r2SCAN gives AgAuP₄ (No. 65) a computed energy gap of 0.00 eV.

r²SCAN shifted to the HSE06 gap predicts that Sr3B6O11(OH)2 (P-1) has a n(589 nm) at 35° from the b axis of 1.63, a principal refractive index at 589 nm (43° from a) of 1.64 and a refractive index (589 nm, 41° from c) of 1.66.

r²SCAN+U predicts that AlCrWO6 (P-31c) has a rigidity modulus of 126 GPa, an E-modulus of 316 GPa, a Poisson's ratio ν of 0.25, a D_calc of 6.66 g/cm³, a hydrostatic bulk modulus of 207 GPa and an A_U of 0.16.

Stillinger-Weber (force field) gives HgZn₂Se₃ (No. 44) a minimum optical phonon frequency ω_min at the Γ point (imaginary modes negative) of 67.56 cm-1.

r2SCAN predicts that Fe₅Si₃ (No. 140) has a compression modulus of 188 GPa. Experimentally, Fe5Si3 (P63/mcm) has a bulk modulus of 172 GPa (Synchrotron XRD to 96 GPa).

r2SCAN gives Ta₆FeAs₂ (No. 189) a PDOS(E_F) of tantalum 5d orbitals per eV per atom of Ta of 0.69, a PDOS(E_F) of iron 3d orbitals per eV per atom of Fe of 0.74, a PDOS(E_F) of arsenic 4s orbitals per eV per atom of As of 0.021 and a PDOS(E_F) of arsenic 4p orbitals per eV per atom of As of 0.12.

r2SCAN gives SrPt₂Sb₂ (No. 129) a ρλ along the worst axis of 41.3 ×10⁻¹⁶ Ω m².

r²SCAN+U predicts that Fe(SeO₃)₂ (No. 14) has a m(Fe) of 3.49 Bohr magnetons.

HSE06 predicts that the (Zr_Ga + Fe_Ga) complex in beta-gallium oxide has a transition level ε(+/0) measured from the VBM of 3.21 eV and a donor ionization energy (+/0) of 0.97 eV.

r²SCAN+rVV10 gives NdOBr(001) with a V₃B₂(100) overlayer (remark: this method failed a lab check: work of separation) a W_sep of 0.748 J/m^2.

r²SCAN+rVV10 gives KGa₃(112) with a SrNb₄O₆(001) overlayer a shortest film–substrate distance of 2.63 Å and an interfacial dipole of -0.429 eV.

PBE gives cubic Laves phase lanthanum dialuminide (No. 227) an isotropic modulus of rigidity of 45.7 GPa, a polycrystalline Young's modulus E of 112 GPa, an isotropic Poisson's ratio of 0.221, a C11 of 138 GPa, a C12 of 31.2 GPa and a C13 of 31.2 GPa. In the lab, LaAl2 (Fd-3m) shows a C11 of 144 GPa.

r²SCAN+U gives SrNi4O8 (R-3m) a m* of holes parallel to the (001) plane of 2.5 m0 and a c-axis hole effective mass of 32 m0.

r2SCAN predicts that Hf₃Co₄Zn (No. 166) has a colour parameter L* of 75, a colour parameter a* of -1, a b* (CIELAB color) of -1 and a CIELAB chroma C* of 1.

r2SCAN predicts that Nd2SiO4Se (Pbcm) has a mean atomic volume of 15.4 Å³/atom.

r²SCAN+rVV10 gives RbGeBr₂Cl (No. 123) an EFG tensor eigenvalue V_zz for Cl of 13.6 ×10²¹ V/m², an EFG asymmetry parameter η at the Cl site of 0.00, a Cl quadrupolar coupling constant C_Q (absolute value) of 26.8 MHz and a max. NQR freq. (Cl) of 13.4 MHz.